{"formula": "Au3 B1 Zr5", "sg": "P63/mcm", "xc": "r2SCAN meta-GGA", "Zr 4d PDOS per atom integrated over occupied states": 3.1, "zirconium 4d band centre (filled states only, Fermi level at zero) [eV]": -1.96, "Au 5d PDOS per atom integrated over occupied states": 9.5, "gold 5d band centre (filled states only, Fermi level at zero) [eV]": -5.20, "B 2p PDOS per atom integrated over occupied states": 2.5, "boron 2p band centre (filled states only, Fermi level at zero) [eV]": -2.07}
{"formula": "Ba1 Mg1 S3 Sr1", "sg": "Pnma", "xc": "r2SCAN+rVV10", "conduction-band density-of-states effective mass [m₀]": 0.49, "effective density of states at the conduction band edge at 300 K [cm^-3]": 8.5e+18, "energy separation between the two lowest conduction bands [eV]": 0.23, "hole effective mass m_p* [m₀]": 1.2, "hole DOS effective mass [m₀]": 1.3, "hole effective density of states (Nv) at 300 K [cm^-3]": 3.9e+19}
{"formula": "Ba1 F6 Ni1", "sg": "R-3m", "xc": "DFT (PBEsol)", "remark": "doubtful", "electron effective mass [m₀]": 2.01}
{"formula": "chalcopyrite ZnSnN2", "sg": "I-42d", "case": "electrons", "xc": "r2SCAN + spin-orbit coupling", "remark": "The undoped crystal's own electrons and holes change the coefficient by 10 μV/K or more up to 10¹⁸ per cm³ at 600 K and up to 10¹⁸ at 900 K, and the second set's often at heavier doping and lower temperature too. Those values hang on the gap, and on giving electrons and holes the same relaxation time. r2SCAN usually makes a gap too narrow. HSE06 gives these bands a gap of 1.18 eV", "peak thermoelectric power factor per relaxation time at 900 K for a thermopower magnitude of 100 μV/K or more [×10¹⁰ W/(m K² s)]": 4.8}
{"formula": "Pd3 Zn7", "sg": "C2/m", "xc": "r2SCAN meta-GGA", "elastic constant C44 [GPa]": 68.8, "elastic constant C55 [GPa]": 24.3, "elastic constant C66 [GPa]": 65.5, "elastic constant C15 [GPa]": 20.7, "elastic constant C25 [GPa]": -0.4, "elastic constant C35 [GPa]": -21.4}
{"formula": "Y2MnCo", "sg": "Amm2", "xc": "r2SCAN meta-GGA", "nearest-neighbour Mn–Co distance [Å]": 2.41, "nearest-neighbour Y–Co distance [Å]": 2.90}
{"formula": "Ba1 Si2 Sr1 Zn2", "sg": "P4mm", "xc": "DFT (PBEsol)", "formation energy [eV per atom]": -0.39}
{"formula": "Nb", "sg": "Im-3m", "xc": "r2SCAN meta-GGA", "intraband plasma frequency [eV]": 9.34, "rms electron group velocity at E_F [×10⁵ m/s]": 6.58, "ρλ [×10⁻¹⁶ Ω m²]": 3.96, "experiment": "plasma energy = 7.91 eV (from infrared Drude fit, optical), product of resistivity and mean free path = 3.7 10⁻¹⁶ Ω m² (the empirical constant of Goodman and Kuhn)"}
{"formula": "TaWB", "sg": "Cmcm", "case": "(001) surface, ending in TaWB over TaWB", "xc": "r2SCAN meta-GGA", "mean tensile surface stress (τ_11 + τ_22)/2 [N/m]": 2.3}
{"formula": "Tl3MgCl5", "sg": "I4/mcm", "xc": "r2SCAN+rVV10", "Bader volume averaged over Tl sites [Å3]": 29.4, "Bader volume averaged over Mg sites [Å3]": 5.9, "Bader volume averaged over Cl sites [Å3]": 31.1}
{"formula": "Cu1 Pt3 Ti4", "sg": "Pmmm", "xc": "PET-OMat-S (machine-learned potential)", "bulk modulus B_0 [GPa]": 170}
{"formula": "Fr2 Np1 S3", "sg": "C2/c", "xc": "HSE06 hybrid DFT", "calculated E_g [eV]": 2.04}